First-principles data

r2SCAN+D3(BJ) predicts that 1T-stannic selenide (uniaxial strain ε = -1% along [0001]) has a frequency of the lowest Γ-point optical mode (negative values denote imaginary frequencies) of 124.6 cm⁻¹, an isotropic average of the lattice thermal conductivity tensor at 300 K of 6.745 W/(m·K), a lattice thermal conductivity κ⊥ (normal to c) at 300 K of 9.234 W/(m·K), a lattice thermal conductivity κL along c at 300 K of 1.765 W/(m·K) and a directionally averaged lattice thermal conductivity at 300 K without isotope scattering of 6.869 W/(m·K). In experiments on unstrained SnSe2 (P-3m1), the thermal conductivity is 0.9 W/(m K) (single crystal, along c, 300 K, laser flash) and the thermal conductivity is 6.9 W/(m K) (single crystal, in the basal plane, 300 K, laser flash).
HSEsol gives Ag₈Ga₇SbTe₈S₈ [P1] a theoretical band gap of 1.56 eV.